With r²SCAN, we obtain for YHfAu6 (space group Pmm2) a principal EFG component V_zz at the Y site of -1.64 ×10²¹ V/m², a quadrupole asymmetry parameter for yttrium of 0.28, a principal EFG component V_zz at the Hf site of -1.10 ×10²¹ V/m², a Hf NQCC (absolute value) of 89.3 MHz and a highest zero-field quadrupole resonance frequency of the Hf nuclei of 19.0 MHz.

Calculations on YbHCl (space group P4/nmm) with r²SCAN yield an avg. Bader vol. (Yb) of 15.5 Å^3, an avg. Bader vol. (H) of 8.6 Å^3 and an avg. Bader vol. (Cl) of 24.4 Å^3.

With r2SCAN+U, we obtain for Li2Ni(CO3)2 (space group P21/c) a J_s of 0.21 T.

With HSE06, we obtain for MoPtAl2 (space group P4/mmm) a softest optical mode frequency at q = 0 (negative if unstable) of 100.4 cm^-1.

With r²SCAN, we obtain for Sr3CaAu6Sn4 (space group R-3m) an abs. cross section per particle volume (small sphere in water, 400–700 nm) of 22 μm²/μm³ and an abs. cross section per particle volume (small sphere in water, 700–1350 nm) of 5.4 μm²/μm³.

Experimentally, Cu2GeS3 (Cc) has a band gap of 1.59 eV (exciton photoluminescence). With r2SCAN's gap plus its shift to 300 K, by r2SCAN's harmonic phonons, and in part a learned potential's expansion of a structure that it relaxed and DFT didn't, we obtain for monoclinic Cu2GeS3 (space group Cc) (on the r2SCAN structure) a calculated energy band gap of 0.33 eV.

Calculations on ScUS3 (space group Cmcm) with r²SCAN yield a mean on-site force constant Φ_ii of Sc of 131 N/m, a mean on-site force constant Φ_ii of U of 129 N/m and a mean on-site force constant Φ_ii of S of 115 N/m.

With r2SCAN+rVV10, we obtain for ordered CdI1.5Br0.5 (space group Pmm2) a hole eff. mass (a direction) of 0.51 m0, a m*_h,∥c of 5.5 m0 and an effective mass of holes in the b direction of 11 m0.

With r²SCAN, we obtain for Y6Ag2In (space group Immm) a smallest silver–silver separation d_min of 2.71 angstrom, a shortest Y–Ag bond length of 2.88 angstrom and a shortest Y–In bond length of 3.18 angstrom.

With r²SCAN, we obtain for RuIrGaAl (space group Pmmm) a wavelength of the dip in R(λ) of 650 nm and a reflectance at the local minimum of the reflection spectrum of 30 %.

With PBEsol, we obtain for Nb4B2SnSe (space group P-6m2) a bulk modulus B_0 of 172 GPa.

With HSE06, we obtain for SrSe3 (space group P21) a calculated energy band gap of 1.61 eV.

Calculations on the 119Sn Mössbauer parameters of Ag2ZnSnCl6 (space group R3) with r²SCAN yield an isomeric shift of Sn referred to CaSnO3 or SnO2 of 4.34 mm/s, a ΔE_Q(Sn) of -0.06 mm/s, a principal EFG component V_zz at the Sn site of 0.68 ×10²¹ V/m² and a quadrupole asymmetry parameter for tin of 0.00.

With MACE-MPA-0+D3(BJ) (machine-learned potential), we obtain for ordered In0.5Ga0.5Se (space group Pmm2) a bulk modulus B_0 of 31 GPa.

Calculations on Rh6Zn2B (space group Fm-3m) with r²SCAN yield a Drude plasma energy ħΩ_p of 5.04 eV, a Fermi-surface rms average of v_F of 4.23 ×10⁵ m/s and a ρ_0λ product of 8.92 ×10⁻¹⁶ Ω m².

Calculations on CeCoAl (space group C2/m) with r²SCAN yield a theoretical density of 6.79 g/cm^3, an energy relative to competing phases of -56 meV per atom, a cohesive energy (E_coh) of 4.56 eV per atom and an electronic DOS g(E_F) of 0.71 per eV per atom.

Calculations on C4HN5 (space group P21/c) (at 2 GPa) with rVV10 yield a calculated smallest valence-to-conduction band gap at the same k-point of 3.642 eV.

With r2SCAN+U, we obtain for NaCeTiO4 (space group P4/nmm) a shortest Ti–O bond length of 1.75 angstrom, a shortest Na–O bond length of 2.28 angstrom and a shortest Ce–O bond length of 2.34 angstrom.

With r2SCAN+U, we obtain for BaErMn2O5 (space group P4/nmm) an elastic stiffness constant C11 of 347 GPa, an elastic stiffness constant C12 of 92.1 GPa, an elastic stiffness constant C13 of 58.5 GPa, an elastic stiffness constant C33 of 169 GPa, an elastic stiffness constant C44 of 55.7 GPa and an elastic stiffness constant C66 of 63.6 GPa.

Calculations on CsCl-type CaHg with r²SCAN yield a bulk modulus B_0 of 42 GPa.

With SOGGA, we obtain for Zn5SSe2Te2(010) (space group Cm) (4.1 Å film) an E_vac − E_CBM of 3.14 eV.

With r²SCAN, we obtain for HfTiNb (space group C2/m) a Ti NQCC (absolute value) of 17.4 MHz, a highest zero-field quadrupole resonance frequency of the Ti nuclei of 3.65 MHz, a principal EFG component V_zz at the Nb site of 2.13 ×10²¹ V/m², a quadrupole asymmetry parameter for niobium of 0.31, a Nb NQCC (absolute value) of 16.5 MHz and a highest zero-field quadrupole resonance frequency of the Nb nuclei of 2.72 MHz.

Calculations on Ti4MoN4 (space group I4/m) with r²SCAN yield an E_f of -1.63 eV per atom.

With r²SCAN, we obtain for NbVZn4 (space group F-43m) an abs. cross section per particle volume (small sphere in water, 400–700 nm) of 12 μm²/μm³ and an abs. cross section per particle volume (small sphere in water, 700–1350 nm) of 4.4 μm²/μm³.